- IrO4Sr [Pbcm]: DFT-r2SCAN volume 13 Å³/atom
- BrF5Sc2 [P4/mmm]: DFT-r2SCAN volume 19 Å³/atom
- BaPbTe2 [R-3m]: PET-OMat-S (machine-learned potential) volume 40 Å³/atom
- CeF9Na2Rb3 [P-3m1]: DFT-r2SCAN volume 18 Å³/atom
- NiCO3·5H2O [P-1]: r²SCAN+rVV10 volume 7 Å³/atom
- Pt5Y2Zn5 [Pmmm]: DFT-r2SCAN volume 17 Å³/atom
- BiGaIn6 [P4/mmm], biaxial ε∥ = +1.5%, (100) plane: DFT-PBEsol volume 26 Å³/atom
- F3Mo2N [Amm2]: r²SCAN+U volume 14 Å³/atom
- CuTi2Zn3 [R-3m]: DFT-r2SCAN volume 14 Å³/atom
- MoNb6Ni [I4/mmm]: DFT-r2SCAN volume 17 Å³/atom
- HgMgTe4Zn2 [P3m1]: HSE03 volume 32 Å³/atom
- Mo5NbZr2 [C2/m]: DFT-HSE06 volume 17 Å³/atom
- NbO4Ti [I-4m2]: MACE-MPA-0 (machine-learned potential) volume 13 Å³/atom
- MgP2Zr [R-3m]: DFT-r2SCAN volume 19 Å³/atom
- marcasite-type ruthenium dinitride: DFT-r2SCAN volume 9 Å³/atom
- AuCa2Sr3 [Immm]: DFT-r2SCAN volume 45 Å³/atom
- Cl2NbSe2 [C2/m]: optB88-vdW volume 24 Å³/atom; vs lab value: Cl2NbSe2 (P-1): volume = 23.68 Å³/atom (diffraction)
- niobium(III) oxide (Nb2O3) [R-3c]: DFT-PBEsol volume 11 Å³/atom
- Cu3Mg2Zn3 [Amm2]: vdW-DF2 (remark: doubtful: this method may have relaxed the cell to another structure than the given one) volume 16 Å³/atom
- In7Pd2Sc [I4/mmm]: DFT-r2SCAN volume 22 Å³/atom
- Pd5Sn4Sr2 [Fmmm]: DFT-r2SCAN volume 23 Å³/atom
- tungsten phosphide (WP) [I41md]: rev-vdW-DF2 volume 15 Å³/atom; vs lab value: WP (Pnma): volume = 14.39 Å³/atom (diffraction)
- Br6Pu2Sc [C2/m]: r²SCAN+rVV10 volume 30 Å³/atom
- Al5NbTi6 [P2/m], at a pressure of 4 GPa: DFT-PBEsol volume 16 Å³/atom